First-principles data

| crystal | symmetry | case | lab value | theory | remark | result |
|---|---|---|---|---|---|---|
| NbLuYAsO8 | I-4m2 | - | - | PET-OMAD-S (machine-learned potential) | without LO-TO splitting | highest optical phonon frequency at Γ 886 1/cm |
| KYbW2O8 | C2/c | - | refractive index 2.112 (monoclinic, single crystal, at 633 nm, greatest principal value) | r2SCAN shifted to the HSE06 gap | - | n(589 nm) at 63° from c 1.91; real part of the refractive index at 589 nm with the electric field 22° off the a axis 1.94; refractive index along the b axis at 589 nm 1.96 |
| Pt2BaO4 | I41/a | - | - | r²SCAN | elastically unstable | stiffness coefficient c16 19.0 GPa |
| In2BaGe | Cmcm | - | - | r²SCAN | - | reflectance at 450 nm 55 %; reflectance at 550 nm 57 %; reflectance at 633 nm 56 %; reflectance at 650 nm 56 % |
| AgOCN | P21/m | (10-1) surface | - | r2SCAN+rVV10 | - | surface ionization potential 5.99 eV |
| Gd4Pd3PtBi4 | P-43m | - | - | GGA-PBEsol | - | total magnetic moment per atom 2.33 μB/atom |
| SiBCNH3Cl5 | P21/m | - | - | r2SCAN+rVV10 | - | formation energy relative to the convex hull 112 meV atom⁻¹; crystal binding energy relative to isolated atoms 4.03 eV/atom; density 1.93 g/cm3 |
| Zn4TlSb3O12 | R3 | - | - | r²SCAN | - | ab-plane effective electron mass 0.74 m0; effective electron mass in the c direction 0.89 m0 |
| Al2AgCuS2Te2 | P1 | P1 order with 67% unlike pairs | - | MACE-MPA-0 (machine-learned potential) | - | V/N 24.7 A^3/atom |
| Rb3K3CrCl8 | C2/m | - | - | r2SCAN+U+rVV10 | - | electron band mass 9.80 m0 |
| ZnLi3Na3F8 | R-3m | - | - | r2SCAN with spin–orbit coupling | - | r²SCAN energy gap with spin-orbit interaction 6.22 eV |
| TiSb/ZnO (000-1) stack | - | - | - | r²SCAN | - | interface energy per unit area -1.79 J m⁻² |
| ZnMg3S4 | P-43m | - | - | a fit to the RPA's screening (on r2SCAN's bands) | - | inverse range of the dielectric screening 1.21 Å⁻¹ |
| ZrCuKS3 | Cmcm | - | optical gap 1.4 eV (at an unstated temperature, by diffuse reflectance, on a powder), band gap 1.4 eV (powder, diffuse reflectance) | HSE | - | theoretical direct band gap 1.51 eV; theoretical band-gap energy (incl. SOC) 1.49 eV |
| SrCrO2 | P4/mmm | - | - | HSE | without spin-orbit coupling | p-type Fermi surface complexity factor calculated with the HSE06 hybrid functional 3.3; mh* in the lightest direction (HSE06) 2.08 m0; smallest HSE06 direct gap between the top two valence bands near the band edge 0.42 eV; assured HSE06 complexity factor for holes 3.3; assured DOS mass md* for holes from HSE06 5.47 m0 |
| MnV3Ti2 | R-3m | - | - | r²SCAN | - | ε2^inter(0.5 eV) 75; ε2^inter(0.75 eV) 57; ε2^inter(1 eV) 40; ε2^inter(1.25 eV) 39; ε2^inter(1.5 eV) 39; ε2^inter(2 eV) 38 |